DFT results

- Ga4PdMn [P42/mmc, no. 131], transition: Néel: PBE force theorem paramagnetic Curie temperature θp (force theorem) -245 K, width of the magnon spectrum from force-theorem calculations 210 meV, magnon speed vm (force theorem) 49.5 km s⁻¹
- Mn2CaGe2 [I4/mmm, no. 139], transition: Néel: PBE force theorem paramagnetic Curie temperature θp (force theorem) 806 K
- Sr2NiFeO6 [Fm-3m], transition: Curie: PBE force theorem paramagnetic Curie temperature θp (force theorem) 332 K, width of the magnon spectrum from force-theorem calculations 46 meV, coefficient D of the long-wavelength magnon dispersion ħω ≈ Dq² from the force theorem 155 meV Å²
- Tc2LaKO6 [Pmma, no. 51], transition: Néel: PBE force theorem paramagnetic Curie temperature θp (force theorem) -726 K, width of the magnon spectrum from force-theorem calculations 348 meV, magnon speed vm (force theorem) 91.2 km s⁻¹
- Ba3Ir2O9 [R-3m], transition: Néel: PBE force theorem paramagnetic Curie temperature θp (force theorem) -264 K
- Heusler Co2ZrSn [Fm-3m], transition: Curie: PBE force theorem paramagnetic Curie temperature θp (force theorem) 549 K, width of the magnon spectrum from force-theorem calculations 629 meV, coefficient D of the long-wavelength magnon dispersion ħω ≈ Dq² from the force theorem 550 meV Å² [experiment: Curie-Weiss temperature 449 K (L2_1)]
- Ir2RhMn5 [Cmmm, no. 65], transition: Curie: PBE force theorem paramagnetic Curie temperature θp (force theorem) -1616 K
- VMnTe2 [P-3m1, no. 164], transition: Néel: PBE force theorem paramagnetic Curie temperature θp (force theorem) -471 K
- Th2Zn17-type Co17Y2, transition: Curie: PBE force theorem paramagnetic Curie temperature θp (force theorem) 1527 K, width of the magnon spectrum from force-theorem calculations 691 meV, coefficient D of the long-wavelength magnon dispersion ħω ≈ Dq² from the force theorem 762 meV Å²
- hexagonal Laves phase Fe2Ti, transition: Curie: PBE force theorem paramagnetic Curie temperature θp (force theorem) 1192 K, width of the magnon spectrum from force-theorem calculations 572 meV, coefficient D of the long-wavelength magnon dispersion ħω ≈ Dq² from the force theorem 476 meV Å²
- pyrophanite (TiMnO3), transition: Néel: PBE force theorem paramagnetic Curie temperature θp (force theorem) -391 K, width of the magnon spectrum from force-theorem calculations 24 meV, magnon speed vm (force theorem) 9.4 km s⁻¹ [experiment: Curie-Weiss temperature -219 K (I, magnetic susceptibility), highest magnon energy 10.7 meV (at 2 K, by inelastic neutron scattering)]
- MoClF2 [I41/amd, no. 141], transition: Néel: PBE force theorem paramagnetic Curie temperature θp (force theorem) -502 K, width of the magnon spectrum from force-theorem calculations 95 meV, magnon speed vm (force theorem) 37.5 km s⁻¹
- IrCo7 [Fm-3m, no. 225], transition: Curie: PBE force theorem paramagnetic Curie temperature θp (force theorem) 1373 K, width of the magnon spectrum from force-theorem calculations 632 meV, coefficient D of the long-wavelength magnon dispersion ħω ≈ Dq² from the force theorem 481 meV Å²
- Fe4Ca2Ba2O9 [I4/mmm, no. 139], transition: Néel: PBE force theorem paramagnetic Curie temperature θp (force theorem) -973 K, width of the magnon spectrum from force-theorem calculations 216 meV, magnon speed vm (force theorem) 69.4 km s⁻¹
- Co2NiPt [P42/mmc], transition: Curie: PBE force theorem paramagnetic Curie temperature θp (force theorem) 1286 K, width of the magnon spectrum from force-theorem calculations 451 meV, coefficient D of the long-wavelength magnon dispersion ħω ≈ Dq² from the force theorem 723 meV Å²
- NiCuLiF6 [R-3, no. 148], transition: Curie: PBE force theorem paramagnetic Curie temperature θp (force theorem) -394 K, width of the magnon spectrum from force-theorem calculations 447 meV